ZrAl2Ga [I4/mmm] by r²SCAN → average linear thermal expansion coefficient at room temperature 10.23 ×10⁻⁶ K⁻¹, linear thermal expansion coefficient perpendicular to the c axis at room temperature 9.779 ×10⁻⁶ K⁻¹, linear expansion coefficient α∥c at room temperature 11.12 ×10⁻⁶ K⁻¹, Grüneisen constant γ at room temperature 1.543, constant-pressure heat capacity at room temperature 93.56 J/(mol K), S(298.15 K) 113.68 J/(mol K)
PdS [P4_2/mmc] by GGA-PBEsol → average linear thermal expansion coefficient at room temperature 3.404 ×10⁻⁶ K⁻¹, Grüneisen constant γ at room temperature 0.549, constant-pressure heat capacity at room temperature 43.78 J/(mol K), S(298.15 K) 56.04 J/(mol K); vs lab value: PdS (P42/m): heat capacity = 43.64 J/(mol K) (298.15 K, adiabatic), standard entropy = 46 J/(mol K) (298 K)
Ga4P3N [Cm] by r²SCAN → average linear thermal expansion coefficient at room temperature 5.694 ×10⁻⁶ K⁻¹, Grüneisen constant γ at room temperature 0.860, constant-pressure heat capacity at room temperature 169.92 J/(mol K), S(298.15 K) 194.24 J/(mol K)
CuAl3P2Se2 [P-4m2] by r²SCAN → average linear thermal expansion coefficient at room temperature 5.710 ×10⁻⁶ K⁻¹, Grüneisen constant γ at room temperature 0.799, constant-pressure heat capacity at room temperature 174.32 J/(mol K), S(298.15 K) 212.80 J/(mol K)
Ga2AsP [Cm] by PET-OMAD-S (machine-learned potential) → average linear thermal expansion coefficient at room temperature 5.721 ×10⁻⁶ K⁻¹, Grüneisen constant γ at room temperature 0.684, constant-pressure heat capacity at room temperature 91.08 J/(mol K), S(298.15 K) 122.76 J/(mol K); vs lab value: GaP0.5As0.5 (alloy, F-43m): linear thermal expansion coefficient = 5.91 10⁻⁶/K (lattice constant measurements)
γ-MgAgSb by PET-OMAD-S (machine-learned potential) → average linear thermal expansion coefficient at room temperature 19.87 ×10⁻⁶ K⁻¹, Grüneisen constant γ at room temperature 2.084, constant-pressure heat capacity at room temperature 74.79 J/(mol K), S(298.15 K) 121.65 J/(mol K); vs lab value: linear thermal expansion coefficient = 21 10⁻⁶/K (300 to 693 K, high-temperature powder X-ray diffraction)
Ti6AlGaC2 [Fm-3m] by PET-OMAD-S (machine-learned potential) → average linear thermal expansion coefficient at room temperature 5.808 ×10⁻⁶ K⁻¹, Grüneisen constant γ at room temperature 1.069, constant-pressure heat capacity at room temperature 205.5 J/(mol K), S(298.15 K) 224.3 J/(mol K)
CsCl-type SrCd by GGA-PBEsol → average linear thermal expansion coefficient at room temperature 21.54 ×10⁻⁶ K⁻¹, Grüneisen constant γ at room temperature 1.393, constant-pressure heat capacity at room temperature 51.52 J/(mol K), S(298.15 K) 102.44 J/(mol K)
Ca4H3F5 [P-43m] by r²SCAN → average linear thermal expansion coefficient at room temperature 15.75 ×10⁻⁶ K⁻¹, Grüneisen constant γ at room temperature 1.524, constant-pressure heat capacity at room temperature 220.8 J/(mol K), S(298.15 K) 221.4 J/(mol K)
MgGePN [I212121] by r²SCAN → average linear thermal expansion coefficient at room temperature 5.145 ×10⁻⁶ K⁻¹, Grüneisen constant γ at room temperature 0.695, constant-pressure heat capacity at room temperature 80.36 J/(mol K), S(298.15 K) 82.40 J/(mol K)
perovskite KZnF3 by PET-OMAD-S (machine-learned potential) → average linear thermal expansion coefficient at room temperature 15.79 ×10⁻⁶ K⁻¹, Grüneisen constant γ at room temperature 1.296, constant-pressure heat capacity at room temperature 115.35 J/(mol K), S(298.15 K) 151.90 J/(mol K); vs lab value: linear thermal expansion coefficient = 15 10⁻⁶/K (295 K, X-ray diffraction)
ReOs7 [P-6m2] by PET-OMAD-S (machine-learned potential) → average linear thermal expansion coefficient at room temperature 4.596 ×10⁻⁶ K⁻¹, Grüneisen constant γ at room temperature 1.842, constant-pressure heat capacity at room temperature 190.32 J/(mol K), S(298.15 K) 254.48 J/(mol K)
Y2CuIr [P4/mmm] by GGA-PBEsol → average linear thermal expansion coefficient at room temperature 10.77 ×10⁻⁶ K⁻¹, Grüneisen constant γ at room temperature 1.704, constant-pressure heat capacity at room temperature 100.12 J/(mol K), S(298.15 K) 166.44 J/(mol K)
cubic TiS2 by LDA → average linear thermal expansion coefficient at room temperature 13.45 ×10⁻⁶ K⁻¹, Grüneisen constant γ at room temperature 1.156, constant-pressure heat capacity at room temperature 67.20 J/(mol K), S(298.15 K) 74.67 J/(mol K); vs lab value: TiS2 (A (low-temperature solid), P-3m1): heat capacity = 67.91 J/(mol K) (298 K); TiS2 (C6 (CdI2 type), P-3m1): linear thermal expansion coefficient = 9.6 10⁻⁶/K (along a, 298 K, near-stoichiometric, slightly Ti-rich); TiS2 (α, P-3m1): standard entropy = 18.73 cal/(mol K) (298 K)
fluorite-type CoSi2 [Fm-3m] by PET-OMAD-S (machine-learned potential) → average linear thermal expansion coefficient at room temperature 6.428 ×10⁻⁶ K⁻¹, Grüneisen constant γ at room temperature 1.341, constant-pressure heat capacity at room temperature 63.69 J/(mol K), S(298.15 K) 59.34 J/(mol K); vs lab value: linear thermal expansion coefficient = 10.14 10⁻⁶/K, heat capacity = 15.62 cal/(mol K) (293 K), standard entropy = 15.3 cal/(mol K) (CaF2 type, 298 K)
Mg2CdC3N6 [C2/m] by PET-OMAD-S (machine-learned potential) → average linear thermal expansion coefficient at room temperature 10.76 ×10⁻⁶ K⁻¹, Grüneisen constant γ at room temperature 1.175, constant-pressure heat capacity at room temperature 204.8 J/(mol K), S(298.15 K) 204.0 J/(mol K)